Calculated properties

With r2SCAN+rVV10 shifted to the HSE06 gap, we obtain for C20H12Cl4N2O2 in P-1 a refractive index at 589 nm for light polarized at 23° to a of 1.59, an index of refraction at 24° to the b-axis for a wavelength of 589 nm of 1.94 and a refractive index at 44° from [001] at a wavelength of 589 nm of 2.15.
Calculations on orthorhombic Cu1 Pa1 S3 Tl1 in No. 63 with HSE yield a calculated band gap of 2.24 eV.
Calculations on a missing Tl atom (VTl) in orthorhombic Cu1 Se3 Th1 Tl1 in No. 63 (in the growth regime where the defect forms most readily) with r2SCAN+rVV10 with HSE06 band edges yield a defect formation energy at the valence band maximum (q = 0) of 1.29 eV and a defect formation energy at the valence band maximum (q = -1) of 1.32 eV.
With r²SCAN, we obtain for tetragonal Ba9 Ge4 O1 in No. 87 a single-crystal elastic constant C11 of 41.2 GPa, a single-crystal elastic constant C12 of 14.9 GPa, a single-crystal elastic constant C13 of 19.2 GPa, a single-crystal elastic constant C33 of 56.4 GPa, a single-crystal elastic constant C44 of 16.9 GPa and a single-crystal elastic constant C66 of 15.5 GPa.
With PET-MAD-S 1.6 (machine-learned potential), we obtain for hexagonal tantalum diboride ((10$\bar{1}$0)-plane biaxial strain: -1.2%) a volume per atom of 9.0 A^3/atom. As measured, unstrained TaB2 (P6/mmm) has a volume of 8.81 Å³/atom (diffraction).
With r²SCAN, we obtain for orthorhombic Ca1 Ga4 La1 Ni2 in No. 38 a Re(ε) at 633 nm of -1.9 and an optical dielectric constant (imaginary part, 633 nm) of 15.
Calculations on tetragonal C1 La2 Ni1 Zn1 in No. 123 with r²SCAN yield a partial DOS of La 5d states at E$_F$ per eV and La atom of 0.93, a partial DOS of La 4f states at E$_F$ per eV and La atom of 0.12, a partial DOS of Ni 3d states at E$_F$ per eV and Ni atom of 0.66, a partial DOS of Zn 3d states at E$_F$ per eV and Zn atom of 0.012 and a partial DOS of C 2p states at E$_F$ per eV and C atom of 0.34.
Calculations on hole carriers in triclinic C$_{14}$H$_8$Ag$_2$N$_8$ in No. 2 with HSE06 + SOC yield a peak τ-scaled power factor σS²/τ at 300 K of 15 ×10¹⁰ W/(m K² s), a peak τ-scaled power factor σS²/τ at 600 K of 21 ×10¹⁰ W/(m K² s) and a peak τ-scaled power factor σS²/τ at 900 K of 22 ×10¹⁰ W/(m K² s).
Calculations on Cd2SbAsBr2 in Pm with r2SCAN+D3(BJ) yield a maximum zone-centre vibrational frequency of the computational cell of 235.7 cm⁻¹.
With HSE, we obtain for the (0001) surface of CaCrTeO6 in P-31c (ending in half a plane of Ca over 3 O, from the bulk band edges) a CBM depth below vacuum of 3.13 eV.
Calculations on monoclinic La2 Pm1 S6 Tl3 in No. 12 with HSE (remark: 4f levels left out) yield a calculated band gap of 2.44 eV.
With r²SCAN, we obtain for a neutral Ag vacancy (6-fold site) in LaAg5 in F-43m (24-atom cell, La-rich) an energy of formation of 0.50 eV.
With r2SCAN+U, we obtain for triclinic Cr1 Mn3 O24 P6 Te2 in No. 1 a single-crystal elastic constant C44 of 32.9 GPa, a single-crystal elastic constant C55 of 42.1 GPa, a single-crystal elastic constant C66 of 26.9 GPa, a single-crystal elastic constant C14 of -0.9 GPa, a single-crystal elastic constant C15 of 8.7 GPa and a single-crystal elastic constant C16 of 0.9 GPa.
Calculations on Zr substituting for Sc (ZrSc) in cubic O6 Sc3 Y1 in No. 206 (in the growth regime where the defect forms most readily) with r2SCAN with HSE06 band edges (remark: further charges may be stable) yield a defect formation energy at the valence band maximum (q = +1) of -4.23 eV and a defect formation energy at the valence band maximum (q = -1) of 5.73 eV.
With GGA-PBEsol, we obtain for monoclinic Al2 S1 Se2 in No. 9 (+2% (010) biaxial strain, out-of-plane dimension fixed) a min. optical phonon freq. at Γ (imag. as negative) of 65.58 cm⁻¹, a mean electronic dielectric constant ε$_∞$ of 5.634 and an isotropically averaged refractive index n(λ → ∞) of 2.374.
Calculations on tetragonal silicon(IV) selenide in No. 122 (bands: hse06, direction: fastest, kelvin: 300, field: 100, length: 50) with ensemble Monte Carlo (on r2SCAN's valleys corrected by HSE06) (remark: with couplings borrowed from higher states) yield a MC-simulated electron mobility μ$_n$ along the applied field of 70 cm²/(V s).